Computed values

Within r2SCAN meta-GGA, Na2Pt6Tl5 [P6/mmm] is found to have a calculated band gap of 0.00 eV. CsSnI3 [Cmcm] (no spin) was studied in r2SCAN+rVV10, where its calculated band gap equals 1.77 eV. Within DFT (PBE), CaTiO3 (calcium titanate) [Pnma] is found to have a calculated band gap of 2.50 eV. Experiment gives it a band gap of 3.6 eV (orthorhombic). Within DFT (PBEsol), Pt2CuAl [P4/mmm] is found to have a calculated band gap of 0.00 eV. RbMg4Sb3 [P4/mmm] was studied in HSE06 hybrid DFT, where its calculated band gap equals 1.29 eV. AuBrCl2 [C2/c] was studied in HSE06 hybrid DFT, where its calculated band gap equals 1.80 eV. Within HSE06 hybrid DFT, YScO3 (yttrium scandate) [R-3c] (at the lattice parameters of BiScO3) is found to have a calculated band gap of 5.18 eV. Experiment gives YScO3 (phase not stated) a band gap of 5.8 eV (film, co-sputtered on Ge). Within r2SCAN meta-GGA, Tl4Ca3O9 [C2/m] is found to have a calculated band gap of 0.90 eV. zinc-blende boron phosphide was studied in GW (G₀W₀@PBE), where its calculated band gap equals 1.94 eV. When BP (F-43m) is measured, the band gap is 2.0 eV (298 K). TiSnO3 [P-31m] was studied in HSE06 hybrid DFT, where its calculated band gap equals 3.17 eV. Experimentally, TiSnO3 (R-3) has a band gap of 1.82 eV (powder, diffuse reflectance). Li3HgN [Pm-3m] was studied in HSE06 hybrid DFT, where its calculated band gap equals 0.00 eV. Li2S [P42/mnm] was studied in r2SCAN+rVV10, where its calculated band gap equals 3.08 eV. Within r2SCAN meta-GGA, cubic strontium fluoride [Fm-3m] is found to have a calculated band gap of 7.63 eV. Tl2TeSe2 [Imm2] was studied in r2SCAN+rVV10, where its calculated band gap equals 0.00 eV. Within r2SCAN meta-GGA, CsKCoF6 [F-43m] is found to have a calculated band gap of 1.10 eV. Within HSE06 hybrid DFT, LiZn2GaO4 [I-42m] is found to have a calculated band gap of 3.58 eV. Within HSE06 hybrid DFT, PbSb2S4 [R-3m] is found to have a calculated band gap of 0.87 eV. As measured, PbSb2S4 (zinkenite, F5_6 orthorhombic, Pnma) has a band gap of 1.38 eV (77 K, photoconductivity spectra). Within r2SCAN meta-GGA, epsilon-ZrH2 [I4/mmm] (at 16 GPa) is found to have a calculated band gap of 0.00 eV. Within GW (G₀W₀@PBEsol), marcasite-type OsP2 [Pnnm] is found to have a calculated band gap of 1.01 eV. In the lab, it shows an optical gap of 1.2 eV (at 300 K, by optical reflectance, on a polycrystal). SnSb4Te7 [P-3m1] was studied in HSE06 hybrid DFT, where its calculated band gap equals 0.41 eV. Within GW (G₀W₀@PBEsol), B2AsSb [P-4m2] (ε_biax = -2.25% in the (001) plane) is found to have a calculated band gap of 0.98 eV. rock-salt magnesium oxide was studied in TPSS, where its calculated band gap equals 5.04 eV. Experimentally, MgO (Fm-3m) has a band gap of 7.8 eV (direct). wurtzite zinc oxide (ε_biax = -1% in the (0001) plane) was studied in GW (G₀W₀@PBE), where its calculated band gap equals 1.79 eV. Experimentally, unstrained ZnO (P63mc) has a band gap of 3.2 eV (bulk). rock-salt scandium arsenide [Fm-3m] (ε_biax = -2% in the (001) plane) was studied in DFT (PBE), where its calculated band gap equals 0.00 eV. When unstrained ScAs (Fm-3m) is measured, the band gap is 0 eV (metallic, no gap).